[r²SCAN] tetragonal ThIr2B2C (space group #139): formation energy per atom = -0.7 eV atom⁻¹
[PBE] orthorhombic ZrFeCo (space group #74): calculated density = 8.06 g/cm³, signed distance to the hull of all other phases (positive above) = 7 meV per atom, cohesive energy per atom = 5.68 eV atom⁻¹, density of states at the Fermi level = 1.17 per eV per atom
[r2SCAN+U] BaFeBO4 (space group P312): magnetization M = 0.0 Bohr magnetons per atom
[PBE] orthorhombic SrP2O3N2 (space group #26): mean atomic volume = 15 Å3/atom
[r²SCAN] KMgBS3 (space group P213): magnetization M = 0.0 Bohr magnetons per atom
[rev-vdW-DF2] Sc2CBr2 (space group R-3m): mean atomic volume = 20 Å3/atom
[PBE] cubic Ca3SbO (space group #221): mean atomic volume = 22 Å3/atom
[HSE06] tetragonal NaZnP (space group #129): mean atomic volume = 19 Å3/atom
[LDA] cubic perovskite cesium calcium fluoride (space group #221), pressurized to 2 GPa: mean atomic volume = 17 Å3/atom
[PBEsol] tetragonal Cs2AgI7 (space group #139): calculated density = 4.75 g/cm³
[r²SCAN] monoclinic CsGaSe3 (space group #14): magnetization M = 0.0 Bohr magnetons per atom
[PBEsol] Zr2CN (space group P4/mmm): a = 3.260 Å, unit-cell edge length c = 4.612 Å, calculated density = 7.061 g/cm³, mean NN distance = 2.305 Å
[r²SCAN] orthorhombic EuAu4Si2 (space group #65): calculated density = 12.53 g/cm³, signed distance to the hull of all other phases (positive above) = -41 meV per atom, cohesive energy per atom = 4.06 eV atom⁻¹, density of states at the Fermi level = 0.46 per eV per atom
[PBEsol] CaAlSiH (space group P3m1), -3% biaxial strain in the (0001) plane: a = 3.998 Å, unit-cell edge length c = 4.682 Å, calculated density = 2.464 g/cm³, mean NN distance = 2.054 Å, distance from aluminum to the closest atom in its first coordination shell = 1.752 Å, longest Al–X distance (X = first-shell neighbor) = 1.752 Å; vs experiment: unstrained CaAlSiH (P3m1): a = 4.133, c = 4.761 Å (powder)
[r²SCAN] orthorhombic LaGdPdTe3 (space group #63): largest site-resolved magnetic moment = 7.02 Bohr magnetons, magnetisation μ0M = 0.47 T, energy of the lowest non-ferromagnetic order relative to the ferromagnetic state = 0.0 meV per magnetic atom
[PBEsol] HfSiC2 (space group P3m1), +1% uniaxial strain along [1-100]: mean atomic volume = 13 Å3/atom